{"compound": "cadmium monoxide (CdO)", "space_group": "Fm-3m", "method": "DFT-PBEsol", "mean linear thermal expansion coefficient at 300 K [10⁻⁶/K]": 12.68, "mean Grüneisen parameter at 300 K": 1.938, "heat capacity at constant pressure at 300 K [J/(mol K)]": 45.82, "entropy at 298.15 K [J/(mol K)]": 57.72, "experimental value": "linear thermal expansion coefficient = 13.2 10⁻⁶/K (293 K), heat capacity = 43.43 J/(mol K) (B1, 298 K), standard entropy = 54.8 J/(mol K) (monteponite, 298.15 K)"}
{"compound": "tantalum(III) nitride (TaN)", "space_group": "I4_1md", "method": "PBEsol, harmonic, at constant volume", "harmonic heat capacity at 298 K by PBEsol [J/(mol K)]": 37.2, "experimental value": "TaN (hexagonal): heat capacity = 40.6 J/(mol K) (298 K)"}
{"compound": "ordered YSe0.75S0.25", "space_group": "Pm-3m", "method": "DFT-PBEsol", "mean linear thermal expansion coefficient at 300 K [10⁻⁶/K]": 12.93, "mean Grüneisen parameter at 300 K": 1.994, "heat capacity at constant pressure at 300 K [J/(mol K)]": 49.08, "entropy at 298.15 K [J/(mol K)]": 71.68}
{"compound": "Li2CoCrO4", "space_group": "P2/m", "method": "a learned potential, quasi-harmonic to first order, at constant pressure, on a structure that the potential relaxed and DFT didn't", "heat capacity at constant pressure at 300 K by a learned potential [J/(mol K)]": 145.6}
{"compound": "CaCu4P2", "space_group": "P4_2/mnm", "method": "a learned potential, quasi-harmonic to first order, at constant pressure, on a structure that the potential relaxed and DFT didn't", "heat capacity at constant pressure at 300 K by a learned potential [J/(mol K)]": 166.6}
{"compound": "marcasite-type iron diselenide (FeSe2)", "space_group": "Pnnm", "method": "DFT-PBEsol", "lowest optical phonon at the zone centre (negative if imaginary) [cm⁻¹]": 149.5, "mean linear thermal expansion coefficient at 300 K [10⁻⁶/K]": 8.496, "mean Grüneisen parameter at 300 K": 1.512, "heat capacity at constant pressure at 300 K [J/(mol K)]": 68.25, "entropy at 298.15 K [J/(mol K)]": 76.53, "experimental value": "heat capacity = 72.9 J/(mol K) (298.15 K, quoted from a thermodynamic data assessment), standard entropy = 20.76 cal/(mol K) (ferroselite, 298 K)"}
{"compound": "HgTl3Bi", "space_group": "I4mm", "method": "PBEsol, harmonic, at constant volume", "harmonic heat capacity at 298 K by PBEsol [J/(mol K)]": 124.0}
{"compound": "Th2(CN2)N2", "space_group": "P-1", "method": "PBEsol, harmonic", "ratio of the lowest phonon gap's upper edge to its lower (1 if there is no gap) by PBEsol": 1.07, "zero-point energy by PBEsol [meV per atom]": 80.3, "vibrational entropy at 298 K by PBEsol [J/(mol K)]": 150.5}
{"compound": "TaW2", "space_group": "I4/mmm", "method": "PET-OMAD-S (machine-learned potential)", "lowest optical phonon at the zone centre (negative if imaginary) [cm⁻¹]": 153.8, "mean linear thermal expansion coefficient at 300 K [10⁻⁶/K]": 5.295, "mean Grüneisen parameter at 300 K": 1.636, "heat capacity at constant pressure at 300 K [J/(mol K)]": 72.12, "entropy at 298.15 K [J/(mol K)]": 103.77}
{"compound": "Rb2LiYP2", "space_group": "P-4m2", "method": "PBEsol, harmonic", "ratio of the lowest phonon gap's upper edge to its lower (1 if there is no gap) by PBEsol": 1.12, "zero-point energy by PBEsol [meV per atom]": 31.3, "vibrational entropy at 298 K by PBEsol [J/(mol K)]": 218.4}
{"compound": "nickel(III) fluoride (NiF3)", "space_group": "R-3", "method": "harmonic phonons (r²SCAN+U, with PBEsol+U's Born charges)", "ratio of the lowest phonon gap's upper edge to its lower (1 if there is no gap) by r2SCAN+U": 1.22, "zero-point energy by r2SCAN+U [meV per atom]": 62.5, "vibrational entropy at 298 K by r2SCAN+U [J/(mol K)]": 78.0, "harmonic heat capacity at 298 K by r2SCAN+U [J/(mol K)]": 78.8}
{"compound": "thorium dodecaboride (ThB12)", "space_group": "Fm-3m", "method": "PBEsol, quasi-harmonic to first order, at constant pressure, with the electrons' part, if any", "heat capacity at constant pressure at 300 K by PBEsol [J/(mol K)]": 177}
{"compound": "SrRh2B2", "space_group": "I4/mmm", "method": "PBEsol, harmonic, at constant volume", "harmonic heat capacity at 298 K by PBEsol [J/(mol K)]": 101.5}
{"compound": "CaNiN", "space_group": "P42/mmc", "system": "at: X", "method": "r²SCAN, harmonic", "ratio of the lowest phonon gap's upper edge to its lower (1 if there is no gap) by r2SCAN": 1.75, "zero-point energy by r2SCAN [meV per atom]": 59.7, "vibrational entropy at 298 K by r2SCAN [J/(mol K)]": 66.0, "lowest phonon at X (negative if imaginary) by r2SCAN [cm⁻¹]": 108}
{"compound": "Sc2AuSi2", "space_group": "I4/mmm", "system": "element: Au", "method": "PBEsol, harmonic", "ratio of the lowest phonon gap's upper edge to its lower (1 if there is no gap) by PBEsol": 1, "zero-point energy by PBEsol [meV per atom]": 35.3, "vibrational entropy at 298 K by PBEsol [J/(mol K)]": 164.0, "mean frequency of Au's vibrations by PBEsol [cm⁻¹]": 58, "mean force constant of Au by PBEsol [N/m]": 43, "root-mean-square displacement of Au along one axis at 0 K by PBEsol [Å]": 0.0398}
{"compound": "ordered In0.75Ga0.25N", "space_group": "P-4m2", "method": "PET-OMAD-S (machine-learned potential)", "lowest optical phonon at the zone centre (negative if imaginary) [cm⁻¹]": 87.55, "mean linear thermal expansion coefficient at 300 K [10⁻⁶/K]": 4.350, "mean Grüneisen parameter at 300 K": 0.823, "heat capacity at constant pressure at 300 K [J/(mol K)]": 38.74, "entropy at 298.15 K [J/(mol K)]": 43.36}
{"compound": "PrMg2PdZn2", "space_group": "Amm2", "method": "a learned potential, quasi-harmonic to first order, at constant pressure, on a structure that the potential relaxed and DFT didn't", "heat capacity at constant pressure at 300 K by a learned potential [J/(mol K)]": 146.4}
{"compound": "Ca6AsP2I3", "space_group": "C2/m", "method": "DFT-PBEsol", "mean electronic relative permittivity": 6.368, "mean linear thermal expansion coefficient at 300 K [10⁻⁶/K]": 18.95, "mean Grüneisen parameter at 300 K": 1.487, "heat capacity at constant pressure at 300 K [J/(mol K)]": 291.6, "entropy at 298.15 K [J/(mol K)]": 448.6, "long-wavelength refractive index (mean over directions)": 2.523}
{"compound": "La3Th5P8", "space_group": "C2/m", "method": "PBEsol, quasi-harmonic to first order, at constant pressure, with the electrons' part, if any", "heat capacity at constant pressure at 300 K by PBEsol [J/(mol K)]": 381}
{"compound": "perovskite CaNiH3", "system": "element: Ni", "method": "r²SCAN, harmonic, at constant volume", "harmonic heat capacity at 298 K by r2SCAN [J/(mol K)]": 63.5}
{"compound": "LiSi8", "space_group": "P-6m2", "method": "PBEsol, harmonic, at constant volume", "harmonic heat capacity at 298 K by PBEsol [J/(mol K)]": 185.4}
{"compound": "rock-salt ThC", "space_group": "Fm-3m", "method": "PBEsol, quasi-harmonic to first order, at constant pressure, with the electrons' part, if any", "heat capacity at constant pressure at 300 K by PBEsol [J/(mol K)]": 46.4, "experimental value": "heat capacity = 44 J/(mol K) (rock-salt, 298 K)"}
{"compound": "LaZn", "space_group": "Pm-3m", "method": "DFT-PBEsol", "mean linear thermal expansion coefficient at 300 K [10⁻⁶/K]": 11.28, "mean Grüneisen parameter at 300 K": 1.082, "heat capacity at constant pressure at 300 K [J/(mol K)]": 50.94, "entropy at 298.15 K [J/(mol K)]": 95.94}
{"compound": "YCd", "space_group": "Pm-3m", "method": "DFT-PBEsol", "mean linear thermal expansion coefficient at 300 K [10⁻⁶/K]": 11.96, "mean Grüneisen parameter at 300 K": 1.389, "heat capacity at constant pressure at 300 K [J/(mol K)]": 51.02, "entropy at 298.15 K [J/(mol K)]": 91.98}